DFT results

Task: estimate the r2SCAN with HSE06 band edges result for the Oᵢ defect in AlTaO₄ [I4₁md] (under the most favorable growth conditions for the defect) (remark: further charges may be stable).
Answer: defect formation energy of the 0 charge state for EF at the valence band edge 3.49 eV and defect formation energy of the -2 charge state for EF at the valence band edge 8.00 eV

Q: What does optPBE-vdW give for the Srᵢ⁰ defect in Sr₂Pd₄Sn₃As [P4̄m2] (supercell of 30 atoms)?
A: The D(E) averaged from about 0.4 eV below to about 0.4 eV above EF is 0.494 states/eV per atom.

Task: estimate the r²SCAN result for Bi₃PtO₇(010) surface [C222₁] (terminated by half a layer of O over 2 Bi, half a layer of O and 4 O).
Answer: γ_surf 0.8 J m⁻²

Task: estimate the r²SCAN result for AgSnTeO₆ [C2/c].
Answer: F_vib(50 K) 68 meV per atom, F_vib(100 K) 67 meV per atom, F_vib(200 K) 57 meV per atom, F_vib(298 K) 40 meV per atom, F_vib(600 K) -46 meV per atom and F_vib(1000 K) -216 meV per atom

Q: What does r²SCAN give for Mg₆Sn₂Ge [Immm]?
A: The me*[100] is 0.16 m0, the electron effective mass me* along the b direction is 0.42 m0 and the me* along c is 0.50 m0.

Q: What does GGA-PBEsol give for the (100) surface of NpAsS [P4/nmm] (3.8 Å film)?
A: The WF is 4.4 eV.

Task: estimate the r²SCAN result for ScB₂C₂ [Pbam].
Answer: Sc a-axis RMS displacement at 298 K 0.061 Å, Sc rms displacement from equilibrium along b, ⟨u_b²⟩^(1/2), at 298 K 0.059 Å, rms thermal displacement of Sc atoms parallel to c at 298 K 0.060 Å, B a-axis RMS displacement at 298 K 0.052 Å, B rms displacement from equilibrium along b, ⟨u_b²⟩^(1/2), at 298 K 0.052 Å and rms thermal displacement of B atoms parallel to c at 298 K 0.073 Å

Q: What does r²SCAN give for M'-GdTaO₄?
A: The ΘCW is -4.8 K.
When GdTaO4 (C2/c) is measured, the Curie-Weiss temperature is -2.77 K (fitted from 50 to 300 K, by magnetic susceptibility, on a polycrystal).

Q: What does r2SCAN+U give for ZnMnTeO6 [P-31c] (at 300 K)?
A: The force from third-order IFCs as % of that from second-order IFCs at classical thermal displacements is 12, the 4ph percentage of the scattering rate of heat-carrying modes is 10 and the off-diagonal contribution to lattice thermal conductivity in percent is 3.

Task: estimate the r2SCAN+rVV10 with HSE06 band edges result for a CuS₂ (110) contact on YScO₃ (001) (remark: this method failed a lab check: a barrier's change between two metals on one substrate).
Answer: electron barrier height 4.43 eV and hole barrier height 1.87 eV

Q: What does r2SCAN+rVV10 give for Sr4CaY3Te8 [R-3m]?
A: The absorption cross section per particle volume (C_abs/V) for a small sphere immersed in water, 400 to 700 nm is 4.1 μm²/μm³ and the absorption cross section per particle volume (C_abs/V) for a small sphere immersed in water, 700 to 1350 nm is 22 μm²/μm³.

Q: What does r²SCAN give for Si-Ti-O-N glass (cation ratio Si:Ti = 91:9, N/(N+O) = 0.12) (remark: a learned potential made the glass)?
A: The formation energy is -2.663 eV/atom.

Q: What does r²SCAN give for Ac3Re2O10 [C2/m]?
A: The O 2p orbital occupancy per atom is 4.7 and the band center ε_2p − E_VBM of occupied O states is -3.99 eV.

Task: estimate the r²SCAN result for NiAuBi₃ [C2/m].
Answer: Drude plasma frequency 4.29 eV, root-mean-square Fermi velocity 6.70 ×10⁵ m/s, ρ0λ product 18.5 ×10⁻¹⁶ Ω m², lowest Drude plasma frequency 3.32 eV, maximum plasma frequency 5.28 eV and resistivity × MFP along the best axis 12.3 ×10⁻¹⁶ Ω m²

Task: estimate the PET-OMAD-S (machine-learned potential) result for MgHg2Be2Se5 [I-4m2] (remark: without LO-TO splitting).
Answer: top zone-centre optical mode 507 cm^-1

Task: estimate the r2SCAN+SOC result for holes in Cu2HgGeSe2S2 [Fmm2] (remark: The undoped crystal's own electrons and holes change the coefficient by 10 μV/K or more up to 10¹⁸ per cm³ at 300 K, up to 10¹⁹ at 600 K and up to 10²⁰ at 900 K, and the second set's often at heavier doping and lower temperature too. Those values, of which some even have their sign reversed, hang on the gap, and on giving electrons and holes the same relaxation time. r2SCAN usually makes a gap too narrow. HSE06 gives these bands a gap of 0.81 eV).
Answer: S (900 K, doping 1e+18 cm⁻³) -93 μV/K, S (900 K, doping 1e+19 cm⁻³) -30 μV/K, S (900 K, doping 1e+20 cm⁻³) 290 μV/K and S (900 K, doping 1e+21 cm⁻³) 175 μV/K